When BCs<sub>3</sub>O<sub>12</sub>Se<sub>3</sub> (P2<sub>1</sub>/c, no. 14) is calculated with r²SCAN, the shortest B–O distance is 1.44 Å, the shortest Se–O distance is 1.61 Å and the shortest Cs–O distance is 3.03 Å.
When the (100) surface of Au3Cu7 (C2/m) (13.3 Å film) is calculated with r2SCAN+SOC, the vacuum work function is 4.69 eV.
We ran r2SCAN+rVV10 on KCaZnBr<sub>5</sub> (potassium calcium zinc bromide) (C2/c, no. 15) and found that its heat of formation is -1.73 eV per atom.
When tellurium dioxide (C2, no. 5) is calculated with r²SCAN, the Pugh's ductility index (B/G) is 1.92, the longitudinal sound velocity v<sub>L</sub> is 2.98 km s⁻¹, the sound velocity v<sub>T</sub> (shear mode) is 1.65 km s⁻¹, the average acoustic velocity is 1.84 km s⁻¹, the Debye temperature T<sub>D</sub> is 218 K and the minimum lattice thermal conductivity is 0.55 W/m-K. When TeO2 (P41212) is measured, the transverse speed of sound is 0.617 km/s (slow shear mode). When TeO2 (P43212) is measured, the mean speed of sound is 1.907 km/s (single crystal, 303 K) and the Debye temperature is 231.9 K (single crystal, 303 K, from elastic constants, resonant ultrasound elastic constants). When TeO2 (tetragonal, P41212) is measured, the longitudinal speed of sound is 3.472 km/s (293 K, Hill average from single-crystal constants, ultrasonic pulse).
When intermetallic FePd<sub>4</sub>Pt<sub>4</sub> (I4/mmm, no. 139) is calculated with r²SCAN, the B<sub>0</sub> is 219 GPa.
We ran r²SCAN on Na2Ca3B5O8(SO4)2(OH)2Cl (C2/c) and found that its average Na vibrational frequency ω<sub>av</sub> is 159 cm-1, its average Ca vibrational frequency ω<sub>av</sub> is 200 cm-1, its average H vibrational frequency ω<sub>av</sub> is 1675 cm-1, its average B vibrational frequency ω<sub>av</sub> is 889 cm-1, its average S vibrational frequency ω<sub>av</sub> is 689 cm-1 and its average Cl vibrational frequency ω<sub>av</sub> is 154 cm-1.
When a missing O atom (VO) in BiCuO<sub>2</sub> (bismuth copper oxide) (P2<sub>1</sub>/m, no. 11) (Wyckoff position 2e at (0.8, 0.25, 0.92)) is calculated with r2SCAN+rVV10 with HSE06 band edges (remark: further charges may be stable), the transition level (2+/0) above E<sub>v</sub> is 0.83 eV and the transition level (2+/0) below E<sub>c</sub> is 1.00 eV.
When intermetallic Sc<sub>3</sub>NiRu<sub>2</sub> (P4/mmm, no. 123) is calculated with r²SCAN, the stiffness coefficient c<sub>11</sub> is 264 GPa, the stiffness coefficient c<sub>12</sub> is 75.0 GPa, the stiffness coefficient c<sub>13</sub> is 79.6 GPa, the stiffness coefficient c<sub>33</sub> is 250 GPa, the stiffness coefficient c<sub>44</sub> is 49.7 GPa and the stiffness coefficient c<sub>66</sub> is 53.3 GPa.